Task: estimate the r²SCAN+rVV10 result for TeSe (I4/mmm, tetragonal).
Answer: optical reflectivity R at 450 nm 90 %, optical reflectivity R at 550 nm 90 %, optical reflectivity R at 633 nm 90 % and optical reflectivity R at 650 nm 90 %

Task: estimate the r2SCAN result for the neutral V(Ba) defect in Ba2Hf7O16 (R-3, rhombohedral) (Ba-rich).
Answer: net moment change 0.0 Bohr magnetons

Task: estimate the r²SCAN+rVV10 result for C12H8Cl2N4Ni (P2_1/c, monoclinic).
Answer: absolute value of the nuclear quadrupole coupling constant of chlorine 18.0 MHz and highest Cl NQR frequency 9.25 MHz

Task: estimate the r2SCAN result for YPt6In (P4/mmm, tetragonal).
Answer: ε_2 at 0.5 eV excluding the intraband (Drude) term 25, ε_2 at 0.75 eV excluding the intraband (Drude) term 36, ε_2 at 1 eV excluding the intraband (Drude) term 38, ε_2 at 1.25 eV excluding the intraband (Drude) term 35, ε_2 at 1.5 eV excluding the intraband (Drude) term 26 and ε_2 at 2 eV excluding the intraband (Drude) term 29

Task: estimate the PBE0 result for a nearest-neighbor Ti(Zr)–F(i) pair in monoclinic ZrO2 (P2_1/c, monoclinic) (remark: Ti_Zr–F_i can rearrange into a lower defect).
Answer: double acceptor level (-2/-1) above E_v 4.25 eV

Task: estimate the r²SCAN+DMFT at 600 K with a fixed double counting, paramagnetic result for La3Cr2N6 (I4/mmm, tetragonal) (double counting: fixed, bands: r2scan, kelvin: 600).
Answer: calculated paramagnetic-phase band gap from dynamical mean-field theory 0.0 eV, maximum persistent local magnetic moment along one axis in the paramagnetic state (DMFT) 0.68 Bohr magnetons and largest DMFT instantaneous on-site magnetic moment (z component) 1.95 Bohr magnetons

Q: What does r²SCAN+rVV10 give for Sb3Te2 (R-3m, rhombohedral)?
A: The a* minus b* in the CIE L*a*b* colour space is 1.7.

Q: What does r²SCAN + spin-orbit coupling give for C4H4N8 (P21/c)?
A: The spin splitting of the valence band is 0.00 meV, the spin-splitting parameter α of the valence band is 0.00 eV Å, the SOC-induced conduction-band spin splitting is 0.00 meV and the spin-splitting strength α in the conduction band is 0.00 eV Å.

Task: estimate the r²SCAN+rVV10 result for Y3Ag3ZrSe8 (R-3m).
Answer: average net Bader charge per Ag atom 0.44 e, average net Bader charge per Y atom 1.95 e, average net Bader charge per Zr atom 2.10 e and average net Bader charge per Se atom -1.16 e

Task: estimate the r²SCAN+rVV10 result for HgSO4·3H2O (Cc, monoclinic).
Answer: per-atom electron population of the occupied O(2p) states 5.0 and DOS-weighted average of E − E_VBM over occupied O 2p states -3.38 eV

Q: What does r2SCAN give for Pd8PtGe2 (C2/m, monoclinic)?
A: The average Bader volume of Pd is 15.3 Å^3, the average Bader volume of Pt is 18.0 Å^3 and the average Bader volume of Ge is 12.3 Å^3.

Q: What does r²SCAN + spin-orbit coupling give for Ca(NH3BH3)2(BH4)2 (Aea2, orthorhombic)?
A: The spin splitting of the valence band is 0.00 meV and the SOC-induced conduction-band spin splitting is 0.00 meV.

Q: What does r²SCAN + spin-orbit coupling give for BiMnCl6 (C2, monoclinic)?
A: The spin-only saturation magnetization μ₀M_s is 0.22 T.

Q: What does r²SCAN+rVV10 give for SbSeBr (Pnma, orthorhombic)?
A: The antimony electric field gradient (V_zz) is -20.2 ×10²¹ V/m², the Sb-site field-gradient asymmetry parameter is 0.12, the absolute value of the nuclear quadrupole coupling constant of antimony is 266 MHz, the highest Sb NQR frequency is 79.5 MHz, the selenium electric field gradient (V_zz) is 12.8 ×10²¹ V/m² and the Se-site field-gradient asymmetry parameter is 0.64.

Task: estimate the HSE06 result for Cd2GeSiP4 (I-4, tetragonal).
Answer: hole Fermi surface complexity factor (HSE06) 1.0, HSE06 hole effective mass along the lightest direction 0.30 m_0, HSE06 hole effective mass along the heaviest direction 0.53 m_0, smallest HSE06-calculated vertical energy distance from the hole band to the next band near the VB edge 0.16 eV, assured hole complexity factor calculated with the HSE06 hybrid functional 1.0 and assured m*_DOS,h (HSE06) 0.43 m_0

Task: estimate the r²SCAN+rVV10 result for Ba3CaTe4 (P2/c).
Answer: splitting of the top two valence bands 0.00 eV

Q: What does r2SCAN give for ZnS (P6_3mc, hexagonal) (at 600 K)?
A: The cubic force at classical thermal amplitudes (% of harmonic) is 29, the 4ph percentage of the scattering rate of heat-carrying modes is 32 and the percent of lattice heat conduction due to interband phonon tunneling is 6.

Q: What does r2SCAN give for ReB4 (P6_3/mmc, hexagonal)?
A: The lattice parameter along the a axis is 2.929 Å and the lattice parameter c is 10.779 Å.
Measurements on ReB4 (P63/mmc) find a = 2.93, c = 10.815 Å (hexagonal, puckered boron layers linked by B2 dumbbells, 300 K, synchrotron powder XRD).

Task: estimate the r²SCAN shifted to the HSE06 gap result for CuMgAs2O7 (P21/c).
Answer: static refractive index n(0) 1.74, optical permittivity ε_opt 3.04, refractive index at 589 nm 1.77, optical anisotropy Δn in the long-wavelength limit 0.103, birefringence at 589 nm 0.113 and constringence 42

Task: estimate the r2SCAN result for Mg2Zn2SeTe3 (P3m1, trigonal).
Answer: formation enthalpy -0.9 eV/atom

Task: estimate the HSE06 result for the V(Y) defect in Sr2YAlTe5 (Cmc2_1, orthorhombic).
Answer: transition level (-3/-1) above E_v 1.12 eV and transition level (-3/-1) below E_c 0.65 eV

Task: estimate the r2SCAN result for Na5InS4 (P2_1/m, monoclinic).
Answer: Froehlich coupling parameter of the electron polaron 1.91, electron polaron binding energy 59 meV, electron polaron effective mass 0.44 m_0, hole Fröhlich coupling constant 3.58, polaron binding energy E_p (holes) 114 meV and averaged LO-phonon energy E_LO 30 meV

Q: What does HSE06+D3 give for a 2D sheet of Ag2TeI6 (P-31m, trigonal) (4 layers)?
A: The energy of cleavage is 0.1 J m-2.

Q: What does r2SCAN give for GaTaO4 (C2/m, monoclinic)?
A: The modulus of elasticity in shear is 71.2 GPa, the modulus of elasticity is 191 GPa, the Poisson ratio (ν) is 0.34, the density is 7.01 g/cm³, the bulk modulus B is 197 GPa and the universal elastic anisotropy (A_U) is 0.37.

Q: What does HSE06 give for MgZn3Hg2Te6 (C2, monoclinic) (+1.6% biaxial strain in the (001) plane, other dimensions held)?
A: The calculated VBM–CBM gap is 1.3 eV.

Task: estimate the r2SCAN result for Ca3Au4Zn4 (Immm, orthorhombic).
Answer: PDOS(E_F) of calcium 3d orbitals per eV per atom of Ca 0.46, PDOS(E_F) of gold 5d orbitals per eV per atom of Au 0.050 and PDOS(E_F) of zinc 3d orbitals per eV per atom of Zn 0.006

Q: What does r2SCAN give for a CrGa4(001) slab (Pnnm, orthorhombic)?
A: The surface energy σ is 0.8 J m-2.

Task: estimate the r2SCAN result for Ca2AgZn5 (Cmcm, orthorhombic).
Answer: spectral extent of optical hyperbolicity 0.00 eV and average interband ε₂ between 800 and 2500 nm 54

Task: estimate the r2SCAN result for the Ni3W/amorphous alumina interface (remark: a learned potential made the glass).
Answer: work function of the separated electrode 4.44 eV and unrelaxed work of separation 1.54 J m-2

Task: estimate the r2SCAN result for RbLi2H3 (I4/mmm, tetragonal).
Answer: convex hull distance ΔE_hull 29 meV per atom, cohesive energy per atom 2.19 eV/atom and density 2.14 g/cm³

Q: What does r²SCAN+rVV10 give for ZnInAsTe (R3m, rhombohedral)?
A: The DOS-weighted average of E − E_VBM over occupied As 4s states is -10.55 eV, the per-atom electron population of the occupied As(4p) states is 4.0, the DOS-weighted average of E − E_VBM over occupied As 4p states is -2.42 eV, the per-atom electron population of the occupied Te(5s) states is 1.8, the DOS-weighted average of E − E_VBM over occupied Te 5s states is -11.26 eV and the per-atom electron population of the occupied Te(5p) states is 4.8.

Task: estimate the r2SCAN result for Fe2IrGe (F-43m).
Answer: CIELAB lightness L* 82, CIE a* -3, yellowness (b*) 17 and CIELAB chroma C* 18